Computed values

Formula, Symmetry, System, Functional, Result, expt.
L21 ScCu2In, -, -, DFT (PBEsol), lowest optical phonon at the zone centre (negative if imaginary) 123.5 cm⁻¹; mean linear thermal expansion coefficient at 300 K 14.81 10⁻⁶/K; mean Grüneisen parameter at 300 K 1.947; heat capacity at constant pressure at 300 K 98.68 J/(mol K); entropy at 298.15 K 146.32 J/(mol K), -
A15 Mo3Ir, -, -, r2SCAN meta-GGA, lowest optical phonon at the zone centre (negative if imaginary) 87.82 cm⁻¹; mean linear thermal expansion coefficient at 300 K 7.232 10⁻⁶/K; mean Grüneisen parameter at 300 K 2.477; heat capacity at constant pressure at 300 K 99.36 J/(mol K); entropy at 298.15 K 143.72 J/(mol K), -
Mg2FeH6, Fm-3m, at 10 GPa, DFT (PBEsol), lowest optical phonon at the zone centre (negative if imaginary) 269.9 cm⁻¹; mean linear thermal expansion coefficient at 300 K 10.43 10⁻⁶/K; mean Grüneisen parameter at 300 K 1.400; heat capacity at constant pressure at 300 K 95.94 J/(mol K); entropy at 298.15 K 74.484 J/(mol K), "Mg2FeH6 (Fm-3m) at ambient pressure: linear thermal expansion coefficient 19.5 10⁻⁶/K (powder, 295 K, high-temperature X-ray diffraction)"
SnTiO3, P21/m, -, DFT (PBEsol), lowest optical phonon at the zone centre (negative if imaginary) 49.00 cm⁻¹; mean electronic relative permittivity 6.177; mean linear thermal expansion coefficient at 300 K 11.05 10⁻⁶/K; mean Grüneisen parameter at 300 K 0.607; heat capacity at constant pressure at 300 K 99.50 J/(mol K); entropy at 298.15 K 117.45 J/(mol K), -
α-MgH2, P42/mnm, at 3 GPa, r2SCAN meta-GGA, lowest optical phonon at the zone centre (negative if imaginary) 204.2 cm⁻¹; thermal expansion coefficient along the c axis at 300 K 5.998 10⁻⁶/K; heat capacity at constant pressure at 300 K 33.48 J/(mol K); entropy at 298.15 K 29.016 J/(mol K), "MgH2 (P42/mnm) at ambient pressure: heat capacity 35.4 J/(mol K) (298.15 K, evaluated compilation), standard entropy 31.1 J/(mol K) (single crystal, 298 K)"
InBiS2, R3m, -, r2SCAN meta-GGA, lowest optical phonon at the zone centre (negative if imaginary) 45.59 cm⁻¹; mean linear thermal expansion coefficient at 300 K 6.744 10⁻⁶/K; mean Grüneisen parameter at 300 K 0.300; heat capacity at constant pressure at 300 K 96.44 J/(mol K); entropy at 298.15 K 176.08 J/(mol K), -
CuPt3, Pmmm, -, DFT (PBEsol), lowest optical phonon at the zone centre (negative if imaginary) 71.27 cm⁻¹; mean linear thermal expansion coefficient at 300 K 9.238 10⁻⁶/K; mean Grüneisen parameter at 300 K 2.441; heat capacity at constant pressure at 300 K 101.60 J/(mol K); entropy at 298.15 K 156.08 J/(mol K), -
FeSb2, Pnnm, -, DFT (PBEsol), lowest optical phonon at the zone centre (negative if imaginary) 89.02 cm⁻¹; mean linear thermal expansion coefficient at 300 K 9.567 10⁻⁶/K; mean Grüneisen parameter at 300 K 1.662; heat capacity at constant pressure at 300 K 72.60 J/(mol K); entropy at 298.15 K 99.24 J/(mol K), -
tetragonal scheelite BiVO4, -, -, PET-OMAD-S (machine-learned potential), lowest optical phonon at the zone centre (negative if imaginary) 72.95 cm⁻¹; mean linear thermal expansion coefficient at 300 K 11.84 10⁻⁶/K; mean Grüneisen parameter at 300 K 1.793; heat capacity at constant pressure at 300 K 119.22 J/(mol K); entropy at 298.15 K 138.42 J/(mol K), "BiVO4 (monoclinic, C2/c): linear thermal expansion coefficient 4.664 10⁻⁶/K (ceramic, 298 to 508 K, dilatometry)"
MgNiP, P4/nmm, -, PET-OMAD-S (machine-learned potential), lowest optical phonon at the zone centre (negative if imaginary) 128.4 cm⁻¹; mean linear thermal expansion coefficient at 300 K 15.84 10⁻⁶/K; thermal expansion coefficient across the c axis at 300 K 13.66 10⁻⁶/K; thermal expansion coefficient along the c axis at 300 K 20.19 10⁻⁶/K; mean Grüneisen parameter at 300 K 1.856; heat capacity at constant pressure at 300 K 69.48 J/(mol K), -
TaNbW2, Fm-3m, -, PET-OMAD-S (machine-learned potential), lowest optical phonon at the zone centre (negative if imaginary) 134.7 cm⁻¹; mean linear thermal expansion coefficient at 300 K 6.478 10⁻⁶/K; mean Grüneisen parameter at 300 K 1.824; heat capacity at constant pressure at 300 K 96.28 J/(mol K); entropy at 298.15 K 140.64 J/(mol K), -
RhAl7, P4/mmm, -, r2SCAN meta-GGA, lowest optical phonon at the zone centre (negative if imaginary) 90.02 cm⁻¹; mean linear thermal expansion coefficient at 300 K 14.52 10⁻⁶/K; mean Grüneisen parameter at 300 K 2.061; heat capacity at constant pressure at 300 K 185.36 J/(mol K); entropy at 298.15 K 208.88 J/(mol K), -